1. CuIn₀.₆₅Al₀.₃₅Te₂ [I4̄2d], randomly substituted solid solution: r2SCAN+rVV10 V/N 28.8 A^3/atom
2. Hf₄AlC₂Se [P6̄m2], biaxial ε∥ = -0.75%, (0001) plane: DFT-PBEsol V/N 15.7 A^3/atom
3. Co₂GeF₈ [P1̄]: r2SCAN+U V/N 11.5 A^3/atom
4. ZrPt3S3Se5 [Pm]: rev-vdW-DF2 V/N 21.7 A^3/atom
5. Cs₃Pb₂PaTe₆ [C2/m]: r2SCAN+rVV10 V/N 41.1 A^3/atom
6. Au2In2Se3S [Pm]: rVV10 V/N 27.3 A^3/atom
7. ScCuGa [Pnma]: DFT (r2SCAN) V/N 16.4 A^3/atom
8. CaLaAuCu [F4̄3m]: SCAN V/N 23.9 A^3/atom
9. Mg₃Zr₂NbN₆ [C2/m]: DFT (r2SCAN) V/N 11.1 A^3/atom
10. ordered MgAs₀.₅P₃.₅ [P1], biaxial ε∥ = -1%, (001) plane: DFT-PBEsol V/N 19.5 A^3/atom
11. Au2Ga2SeTe3 [C2]: revPBE0+SOC V/N 29.0 A^3/atom
12. ditantalum nitride (Ta₂N) [P3̄1m], +1.2% strain applied along the [11̄00] axis: HSE12 V/N 13.2 A^3/atom
13. ZrCuSi₂ [P4/nmm]: MACE-MPA-0 (machine-learned potential) V/N 15.5 A^3/atom
14. titanium diselenide (TiSe₂) [R3̄m]: rev-vdW-DF2 V/N 23.6 A^3/atom; vs observed: TiSe2 (P-3m1): volume = 21.80 Å³/atom (diffraction)
15. InGa₆N₃As₄ [R3m]: DFT (r2SCAN) V/N 18.3 A^3/atom
16. Mn₂NiPt₅ [Pbam]: DFT (r2SCAN) V/N 14.4 A^3/atom
17. Cu₅O₂(PO₄)₂ [P1̄]: DFT (r2SCAN) V/N 11.4 A^3/atom; vs observed: volume = 11.35 Å³/atom (diffraction)
18. NaTlIn₂Br₄ [P2/m]: r2SCAN+rVV10 V/N 33.2 A^3/atom
19. Cu₂HgIn₂Se₄S [Cm]: hybrid DFT (HSE06) V/N 25.0 A^3/atom
20. Ag₃TcCl₇ [Cm]: r2SCAN+rVV10 V/N 23.1 A^3/atom
21. Ti₆BSb₂ [P6̄2m]: DFT (r2SCAN) V/N 16.7 A^3/atom
22. trigonal selenium [P3₁21], biaxial ε∥ = +1.5%, (0001) plane: DFT (LDA) (remark: doubtful: it relaxed to a cell whose proportions differ from the given one's by over 8%) V/N 23.3 A^3/atom; vs observed: unstrained Se (P3121): volume = 27.26 Å³/atom (diffraction)
23. SiN₂ [Pa3̄]: DFT (r2SCAN) V/N 7.3 A^3/atom
24. Cs₂CeTm₂S₆ [C2/m]: r2SCAN+rVV10 V/N 30.5 A^3/atom
25. TaI₅Cl₆ [P1̄]: r2SCAN+rVV10 V/N 34.2 A^3/atom
26. Rh2AuGa [P4/mmm]: DFT (r2SCAN) V/N 14.7 A^3/atom
27. Sn₂CdBr₆ [P3̄1m]: DFT (LDA) V/N 29.2 A^3/atom
28. LaFeSnN [P4/nmm], spins alternating (110) planes: DFT-PBEsol V/N 17.9 A^3/atom
29. Co₂Fe₀.₅Ti₀.₅Ga [Fm3̄m], randomly substituted solid solution: DFT (r2SCAN) V/N 11.8 A^3/atom
30. delta-titanium hydride: DFT-PBE V/N 7.2 A^3/atom; vs observed: volume = 7.25 Å³/atom (diffraction)
31. Sr₂Ag₂Zn₃ [C2/m]: DFT (r2SCAN) V/N 24.7 A^3/atom
32. Na₂MnHf₂Se₆ [C2/m]: r2SCAN+rVV10 V/N 24.1 A^3/atom